Computed values

At the r2SCAN+rVV10 level, amorphous Hf53La38Zr9 oxynitride with 36% N (remark: a learned potential made the glass) shows a harmonic lattice specific heat CV at 500 K of 0.321 J/g·K and a harmonic lattice specific heat CV at 600 K of 0.330 J/g·K.

At the r2SCAN level, PdPt14Al in Amm2 shows an orbital-resolved DOS at EF for Pd 4d (eV⁻¹ per Pd atom) of 1.36, an orbital-resolved DOS at EF for Pt 5d (eV⁻¹ per Pt atom) of 1.56 and an orbital-resolved DOS at EF for Al 3p (eV⁻¹ per Al atom) of 0.15.

According to r2SCAN, Zr6IrPd in I4/mmm has a mean atoms-in-molecules (AIM) charge on Zr of 0.64 e, a mean atoms-in-molecules (AIM) charge on Ir of -2.13 e and a mean atoms-in-molecules (AIM) charge on Pd of -1.40 e.

At the PBEsol level, Cd3Zn2Te5 in I-4m2 shows a lattice parameter a of 4.459 angstrom, a unit-cell edge length c of 31.79 angstrom, a volumetric mass density of 5.811 g/cm³ and a ⟨dNN⟩ of 2.710 angstrom.

When RuO2 (P42/mnm) is measured, the volume is 10.46 Å³/atom (diffraction). According to revTPSS, rutile RuO2 has a mean atomic volume of 10.5 Å³/atom.

According to r2SCAN, Y2RhZn3 in Cm has a mean atoms-in-molecules (AIM) charge on Y of 1.63 e, a mean atoms-in-molecules (AIM) charge on Rh of -1.53 e and a mean atoms-in-molecules (AIM) charge on Zn of -0.57 e.

At the r2SCAN level, PtSi in P4/nmm shows a mean atoms-in-molecules (AIM) charge on Pt of -1.16 e and a mean atoms-in-molecules (AIM) charge on Si of 1.16 e.

At the r2SCAN level, the (0 1 1) surface of ScMg5In2 in Amm2 (top layer 2 Mg, then MgIn) shows a work function Φ of 3.65 eV.